First-principles data

According to PBEsol+D3(BJ), normal spinel Mg₂TiO₄ has a low-frequency dielectric constant of 10. In the lab, it shows a static permittivity of 14.4 (ceramic, microwave frequency).
At the the RPA on formation and cohesion (on PBEsol's orbitals) level, Au₃In (Pmmn) (remark: from fcc In) shows a RPA-calculated E_form of -0.15 eV atom⁻¹.
According to r2SCAN, Mo2NbGe6 (C222) has a DOS within ~0.2 eV of E_F of 0.376 states/eV per atom.
At the MS2 level, fcc Ba shows a V/N of 65 Å³ per atom. In the lab, Ba (Im-3m) shows a volume of 62.50 Å³/atom (5 K, diffraction).
At the r2SCAN level, LaThPbSb (R3m) shows an enthalpy of formation of -1.0 eV atom⁻¹.
At the rev-vdW-DF2 level, a sheet of Ge2Sb2Se5 (P-3m1) (1 layer) shows a computed electronic band gap of 0.6 eV.
At the r2SCAN+rVV10 level, LuAuO2 (P63/mmc) shows a theoretical density of 10.87 g/cm³ and an E_coh per atom of 5.97 eV atom⁻¹.
According to r2SCAN, Ba(BF4)2 (C2/m) has a theoretical density of 3.72 g/cm³, a decomposition energy (negative if stable) of -83 meV/atom and an E_coh per atom of 5.41 eV atom⁻¹.
At the r2SCAN+rVV10, against HSE06's band edges level, a H interstitial defect (Hᵢ) in NaYPo₂ (R3̄m) shows a donor ionization energy of 1.17 eV, an acceptor level of interstitial hydrogen above the valence-band maximum of 0.38 eV and a depth of the deepest CTL from the closest band edge of 0.38 eV.
At the WC level, SbIn (C2/m) shows a computed electronic band gap of 0.0 eV. In the lab, SbIn (F-43m) shows a band gap of 0.17 eV (298 K, direct).
At the SevenNet-l3i5 (machine-learned potential) level, Ta₃NbC₄ (Cmmm) shows an incompressibility of 316 GPa.
According to r2SCAN, V₂Co₃Si (P6₃/mmc) (spin-restricted) has a theoretical density of 7.55 g/cm³, an E_coh per atom of 4.94 eV atom⁻¹ and an electronic density of states at the Fermi level N(E_F) of 1.36 per eV per atom.
According to rev-vdW-DF2, BiSI (P3m1) has a theoretical density of 6.23 g/cm³. In experiments on BiSI (Pnma), the density is 6.87 g/cm³ (298 K, X-ray).
According to PBEsol, Na7LiO4 (P-43m) has an enthalpy of formation of -1.3 eV atom⁻¹.
At the r2SCAN, from the optical spectrum level, AuBe (P213) shows a plasma frequency of the Drude term of 5.30 eV.
According to r2SCAN, HfTaN2 (P-6m2) has a lowest zone-centre optic mode frequency (negative when imaginary) of 111.9 cm⁻¹, a phonon-induced electrical resistivity parallel to the basal plane at 300 K of 41.39 μΩ·cm, a c-axis ρ_e-ph at 300 K of 18.07 μΩ·cm, a λ_ep of 0.552 and an electron MFP at 300 K of 5.277 nm.
According to PET-OMAD-S+D3(BJ) (machine-learned potential), MgGeN₂ (I4̄2d) has a G_Hill of 76.14 GPa, a Hill-averaged Young's modulus of 196.8 GPa, a second-order elastic constant C11 of 249.4 GPa, a second-order elastic constant C12 of 102.0 GPa, a second-order elastic constant C13 of 139.1 GPa and a second-order elastic constant C33 of 171.7 GPa.
According to r2SCAN, ZrNbTc (I4mm) has a ħω_p (r²SCAN) of 5.62 eV, an electrical resistivity of a square nanowire 8 nm wide at 300 K (r2SCAN) of 18.6 μΩ·cm, a phonon-limited resistivity at 77 K from the Ziman formula (r2SCAN) of 1.55 μΩ·cm, a r2SCAN phonon-limited TCR at 300 K of 0.37 % per K, a Drude momentum relaxation time at T = 300 K calculated with r²SCAN of 13.4 fs and a resistivity anisotropy ρ_max/ρ_min (r2SCAN) of 2.15.
According to r2SCAN, C15 GdIr₂ has a theoretical density of 16.62 g/cm³, a decomposition energy (negative if stable) of -170 meV/atom, an E_coh per atom of 6.92 eV atom⁻¹ and an electronic density of states at the Fermi level N(E_F) of 0.45 per eV per atom.
At the PBE level, Al₂PAs (R3̄m) shows a DOS within ~0.2 eV of E_F of 0.312 states/eV per atom and an average Fermi velocity of 7.143 10⁵ m/s.
At the LAK level, a sheet of InSbSeTe2 (R3m) (1 layer) (remark: doubtful: it includes the strain energy of another functional's geometry) shows an enthalpy of formation of -0.2 eV atom⁻¹.
At the MS2 level, O3-NaRhO₂ (R3̄m) (biaxially strained by -3% in the (0001) plane) shows a computed electronic band gap of 2.1 eV. Experimentally, unstrained NaRhO2 (R-3m) has a band gap of 1.8 eV (298 K, UV-vis diffuse reflectance).
According to r2SCAN, wurtzite-stannite Cu2HgGeS4 (Pmn21) has a negative of the reaction energy for O₂ uptake of 4.73 eV per molecule and an O₂ mass uptake (step 1) of 1.2 %.
At the HSE06 level, FeW2O6 (P42/mnm) shows a computed electronic band gap of 1.1 eV.
At the PBE level, a neutral B interstitial defect (Bᵢ) in WN (P6₃mc) (36-atom supercell, N-rich conditions) shows a ΔE_f of 0.3 eV.
According to r2SCAN, LiHg₃ (P6₃/mmc) has a net spin moment of 0.0 μ_B/atom.
At the r2SCANh level, NaYCl₄ (I4₁/a) shows a computed electronic band gap of 5.7 eV.
According to r2SCAN, PaB₆ (Pm3̄m) has an enthalpy of formation of -0.4 eV atom⁻¹.
According to r2SCAN, Zr₂ReRu₅B (I4mm) has a V/N of 15 Å³ per atom.
At the PBEsol level, anduoite (RuAs₂) shows a lowest zone-centre optic mode frequency (negative when imaginary) of 128.9 cm⁻¹, a Tr(κ_L)/3 at 300 K of 35.80 W/(m K) and an isotropic average of the lattice thermal conductivity tensor at 300 K in the absence of isotopic disorder of 38.27 W/(m K). When it is measured, the thermal conductivity is 16 W/(m K) (polycrystal, 295 K, laser flash).
According to optB86b-vdW, ZnTe (F-43m) has an electron band mass of 0.08 m_e. In the lab, it shows an electron mass of 0.122 m_e (cubic).
At the PBE level, Y₂Ti₅GaGe₂ (I4/mmm) shows a largest atom-resolved magnetic moment of 0.11 Bohr magnetons, a saturation magnetic polarisation J_s of 0.05 T, a magnitude of the spin polarization at the Fermi level of 6 % and a ferromagnetic stabilization energy relative to the lowest competing magnetic order of 6 meV per magnetic atom.